{"compound": "ScAg2", "space_group": "I4/mmm", "method": "DFT (PBEsol)", "volume [Å³/atom]": 18.0}
{"compound": "rutile titania", "space_group": "P42/mnm", "system": "biaxial ε_∥ = +0.5%, (001) plane", "method": "revPBE", "volume [Å³/atom]": 10.9, "measured": "unstrained TiO2 (P42/mnm): volume = 10.41 Å³/atom (diffraction)"}
{"compound": "hexagonal Li3HSe", "space_group": "P63/mmc", "method": "r2SCAN+rVV10", "volume [Å³/atom]": 12.2}
{"compound": "antifluorite dilithium telluride", "method": "PET-OMat-S (machine-learned potential)", "volume [Å³/atom]": 23.0, "measured": "volume = 22.93 Å³/atom (diffraction)"}
{"compound": "orthorhombic CdNa2O2", "space_group": "Pbcn", "method": "r2SCAN meta-GGA", "volume [Å³/atom]": 14.6}
{"compound": "cubic potassium tantalum oxide", "system": "at 4 GPa", "method": "DFT-LDA", "volume [Å³/atom]": 12.1, "measured": "KTaO3 (Pm-3m) at ambient pressure: volume = 12.69 Å³/atom (298 K, diffraction)"}
{"compound": "SrAl2Cl8", "space_group": "C2/c", "method": "r2SCAN+rVV10", "volume [Å³/atom]": 28.4}
{"compound": "rhombohedral Hf3B2N2", "space_group": "R-3m", "method": "r2SCAN meta-GGA", "volume [Å³/atom]": 10.9}
{"compound": "YRe4B4", "space_group": "P42/nmc", "method": "r2SCAN meta-GGA", "volume [Å³/atom]": 12.1}
{"compound": "tetragonal SnHfO4", "space_group": "P-4m2", "method": "SevenNet-l3i5 (machine-learned potential)", "volume [Å³/atom]": 11.7}
{"compound": "beta-carborundum", "method": "PBE+D3(BJ)", "volume [Å³/atom]": 10.2, "measured": "volume = 10.35 Å³/atom (diffraction)"}
{"compound": "rhombohedral ordered Sc0.5Ga0.5N", "space_group": "R-3m", "system": "biaxial ε_∥ = -0.5%, (0001) plane", "method": "DFT (PBE)", "volume [Å³/atom]": 10.6}
{"compound": "tetragonal ordered Mg0.5Zn0.5O", "space_group": "P4/mmm", "system": "biaxial ε_∥ = -1.2%, (001) plane", "method": "MS2", "volume [Å³/atom]": 9.4}
{"compound": "KSbO2", "space_group": "C2/c", "method": "r2SCAN meta-GGA", "volume [Å³/atom]": 18.8}
{"compound": "rhombohedral Sc2MnNiO6", "space_group": "R3", "method": "r2SCAN+U", "volume [Å³/atom]": 10.5}
{"compound": "NbC", "space_group": "P-6m2", "method": "WC", "volume [Å³/atom]": 11.3, "measured": "NbC (Fm-3m): volume = 11.16 Å³/atom (diffraction)"}